Calculated properties

formula & symmetry & system & functional & remark & result & observed \\
\hline
orthorhombic B₄HfMn & #65 & - & DFT-r2SCAN & - & volume 9 Å³ per atom & - \\
cubic AmF₆Fr₂Na & #225 & - & r2SCAN shifted to the HSE06 gap & - & onset of direct absorption at 10 per μm 7.70 eV; direct absorption at 589 nm 0.00 per μm; efficiency of an ideal solar cell 0.5 μm thick by direct absorption 0.2 % & - \\
tetragonal BiCeOS₂ & #129 & - & rev-vdW-DF2 & - & lattice constant a 3.995 Å; lattice constant c 13.47 Å; density 6.633 g/cm³; mean distance to the nearest neighbour 2.547 Å & a = 4.019, c = 13.573 Å (single crystal, 293 K, single-crystal X-ray diffraction) \\
Na5CuO2Te & P4/mmm & +3.6% shear strain between [100] and [001] & DD-r2SCANH & - & theoretical smallest direct gap 3.830 eV & - \\
monoclinic ClP₅Sc₆ & #12 & - & DFT-r2SCAN & - & field gradient Vzz (Cl) -0.35 ×10²¹ V/m²; field gradient's asymmetry (Cl) 0.60; quadrupole coupling size (Cl) 0.692 MHz; highest NQR line (Cl) 0.366 MHz & - \\
CdSSe (Se content 11.4%) & #186 & random-alloy phase & DFT-HSE06 & - & theoretical band gap with spin-orbit coupling 2.09 eV; theoretical gap bowing 0.26 eV; bowing with spin-orbit coupling 0.48 eV & - \\
ordered Hf₀.₅Zr₀.₅O₂ & #7 & complex formed by a substitutional silicon impurity at the hafnium site and a substitutional tungsten impurity at the hafnium site, an ordered alloy & DFT-HSE06 & some electrons of Si_Hf–W_Hf(-3) may be the host's own; some electrons of Si_Hf–W_Hf(-6) may be the host's own; Si_Hf–W_Hf(-6) may not be converged; the host may rearrange around Si_Hf–W_Hf(-6) & transition level above valence band (-3/-6) 5.33 eV; transition level below conduction band (-3/-6) 0.26 eV & - \\
rhombohedral I₁₂NaRuSc₆ & #146 & - & r2SCAN+rVV10 & - & density 4.46 g/cm³; energy above competing phases 46 meV/atom; cohesive energy 3.78 eV/atom & - \\
monoclinic manganese phosphorus triselenide (MnPSe₃) & #12 & at 600 K & r2SCAN+rVV10 & - & cubic forces at classical thermal displacements percent of harmonic 24; four phonon percent of heat carrying phonons scattering 14; tunnelling percent of conductivity 10 & - \\
tetragonal AgNiPd & #129 & - & r2SCAN + SOC & - & spin magnetisation 0.26 T & - \\
orthorhombic Mo₄O₁₁Sm₄ & #55 & - & r2SCAN+U & - & mean Bader charge (Sm) 2.19 e; mean Bader charge (Mo) 1.40 e; mean Bader charge (O) -1.31 e & - \\
Fm-3m SrTe(100) on Fm-3m BaSe(100) & - & - & r2SCAN+rVV10 & - & work of separation 0.847 J/m²; shortest distance across 3.23 Å; interface dipole 0.653 eV & - \\
cubic Al₇Hf & #225 & - & DFT-PBEsol & - & bulk modulus 94 GPa & - \\
trigonal Cl₆NaRbTh & #163 & - & DFT-HSE06 & - & theoretical band gap 6.8 eV & - \\
trigonal Ag₂Cl₉Cs₃Pb & #164 & - & DFT-HSE06 & - & sizes of the largest moments within atomic spheres (Ag) 0.22 μB; sizes of the largest moments within atomic spheres (Cl) 0.13 μB & - \\
rhombohedral Al₂CNOSc & #166 & free carriers (electrons) & HSE06 + SOC & - & highest power factor over relaxation time (300 K) 16 ×10¹⁰ W/(m K² s); highest power factor over relaxation time (600 K) 28 ×10¹⁰ W/(m K² s); highest power factor over relaxation time (900 K) 44 ×10¹⁰ W/(m K² s) & - \\